Values from experiment

Researchers measured Ca2SiCl2O3 (I4, 64 atoms per cell, diffraction) and found that its conventional cell volume is 1070 Å³, or 16.71 Å³ per atom.
When MoS2 (P-3m1, 3 atoms per cell, single crystal, 293 K, single-crystal X-ray diffraction) is measured, the conventional cell volume is 52.39 Å³, or 17.46 Å³ per atom.
When InAlZn4O7 ((1,4)-type, P63/mmc, Z = 2) is measured, the conventional cell volume is 304.3 Å³, or 11.70 Å³ per atom.
When TmAgO2 (R-3m, hexagonal axes, Z = 3, powder XRD) is measured, the conventional cell volume is 193.5 Å³, or 16.12 Å³ per atom.
When NpBr3 (P63/m, Z = 2, diffraction) is measured, the conventional cell volume is 237.9 Å³, or 29.73 Å³ per atom.
Researchers measured CuP2H4O4 (Pbca, Z = 4, 270 K, diffraction) and found that its conventional cell volume is 476.3 Å³, or 10.83 Å³ per atom.
When Mg2Pb (Fm-3m, Z = 4) is measured, the conventional cell volume is 322.8 Å³, or 26.90 Å³ per atom.
Researchers measured RbAuSe (Cmcm, 12 atoms per cell, diffraction) and found that its conventional cell volume is 381.1 Å³, or 31.76 Å³ per atom.
Researchers measured Yb3SnO (Pm-3m, 5 atoms per cell, diffraction) and found that its conventional cell volume is 113.2 Å³, or 22.63 Å³ per atom.
When Gd5Ga3 (P4/ncc, 32 atoms per cell, diffraction) is measured, the conventional cell volume is 846.8 Å³, or 26.46 Å³ per atom.
When NdCuSb2 (P4/nmm, Z = 2, diffraction) is measured, the conventional cell volume is 185.2 Å³, or 23.15 Å³ per atom.
Researchers measured Ba6Na2Nb2P2O17 (P-3m1, 29 atoms per cell, diffraction) and found that its conventional cell volume is 426 Å³, or 14.69 Å³ per atom.
When SrMoO4 (I41/a, 24 atoms per cell, diffraction) is measured, the conventional cell volume is 353 Å³, or 14.71 Å³ per atom.
Researchers measured CsAl(NH2)4 (P4/n, Z = 2) and found that its conventional cell volume is 306.2 Å³, or 10.94 Å³ per atom.
Researchers measured SmOCl (tetragonal layered, DyOCl-type, P4/nmm, 6 atoms per cell, 300 K, powder X-ray diffraction) and found that its conventional cell volume is 106.9 Å³, or 17.82 Å³ per atom.
Researchers measured YCo2B2 (body-centred tetragonal, I4/mmm, 10 atoms per cell) and found that its conventional cell volume is 118.6 Å³, or 11.86 Å³ per atom.